Calculated properties

| crystal | symmetry | system | method | remark | result | experiment |
|---|---|---|---|---|---|---|
| Au<sub>3</sub>TaTe<sub>4</sub> | P-42m | - | optB88-vdW | doubtful: it includes the strain energy of another functional's geometry | formation energy from the elements 0.00 eV atom⁻¹ | - |
| C<sub>4</sub>H<sub>16</sub>I<sub>4</sub>N<sub>2</sub>O<sub>2</sub>Pb | P2<sub>1</sub>/c | - | r2SCAN+rVV10 | - | hole mass along the b-axis 0.43 mₑ; hole effective mass at 6 degrees from the direction perpendicular to the ab plane 0.45 mₑ; effective mass of holes at 6° to the a-axis 0.64 mₑ | - |
| Pt<sub>3</sub>Sn | P6<sub>3</sub>/mmc | - | r2SCAN | - | Re(ε) at 633 nm 5.8; ε″(633 nm) 20 | - |
| ordered Hg<sub>0.75</sub>Zn<sub>0.25</sub>S<sub>0.25</sub>Te<sub>0.75</sub> | R3m | Zn-site In (InZn), substituted fraction x = 1/4 | r2SCAN | - | substitution energy E<sub>sub</sub> 0.57 eV | - |
| Pt<sub>3</sub>Ag<sub>2</sub>Cu<sub>2</sub> | P-1 | - | HSE06 | - | calculated E<sub>g</sub> 0.00 eV | - |
| Ba<sub>2</sub>IrO<sub>4</sub> | I4/mmm | biaxial ε<sub>∥</sub> = +1%, (110) plane | LDA | - | density of states N(E) averaged over approximately E<sub>F</sub> ± 0.2 eV 0.545 states/eV per atom | - |
| Ba<sub>2</sub>Ag<sub>2</sub>SeS<sub>2</sub> | C2/m | - | r2SCAN+rVV10 | - | convex hull distance ΔE<sub>hull</sub> 53 meV atom⁻¹; cohesive energy per atom 4.21 eV atom⁻¹; density 5.37 g/cm3 | - |
| Ba<sub>3</sub>CrSn<sub>2</sub>O<sub>9</sub> | C2/m | - | r2SCAN+U | - | formation energy from the elements -2.53 eV atom⁻¹ | - |
| diaspore (AlO(OH)) | Pnma | - | r2SCAN+rVV10 | - | elastic shear modulus 124 GPa; Young modulus 296 GPa | shear modulus = 117.2 GPa (by Brillouin spectroscopy, on a single crystal) |
| Li<sub>4</sub>GeO<sub>4</sub> | Cmcm | - | r2SCAN, Reuss's bound at 300 K | - | bulk modulus in the Reuss approximation at room temperature from the r2SCAN meta-GGA 82.8 GPa | - |
| Mg<sub>2</sub>B<sub>2</sub>O<sub>5</sub> | P2<sub>1</sub>/c | - | HSE06 | - | calculated E<sub>g</sub> 7.21 eV | - |
| La<sub>2</sub>Ir<sub>4</sub>CoAs<sub>3</sub> | P-4m2 | - | PBEsol | - | density of states N(E) averaged over approximately E<sub>F</sub> ± 0.4 eV 0.605 states/eV per atom; spin polarization near E<sub>F</sub> -21.04 %; maximum spin magnetic moment on a single atom 1.559 Bohr magnetons | - |
| Al<sub>2</sub>B<sub>2</sub>N<sub>3</sub>As | R3m | in the Ga<sub>2</sub>B<sub>2</sub>N<sub>3</sub>As lattice | PBEsol | - | calculated E<sub>g</sub> 0.00 eV | - |
| melt-quenched amorphous Sn-Zn-In-Ge-O (cation ratio Sn:Zn:In:Ge = 39:30:16:15) | - | - | r2SCAN with HSE06's shift | a learned potential made the glass | real part of the refractive index at 633 nm 2.024 | - |
| TiTa<sub>2</sub>Al<sub>2</sub> | P4/mbm | - | HSE12 | - | calculated E<sub>g</sub> 0.00 eV | - |
| TiMoSi | Pnma | Mo-site Re (ReMo), substituted fraction x = 1/8 | r2SCAN | - | a-axis lattice constant 6.733 Å; unit cell dimension b 3.339 Å; c 8.032 Å; average distance from the impurity site to the 10 nearest atoms 2.704 Å; relative change in mean atomic volume -0.541 % | - |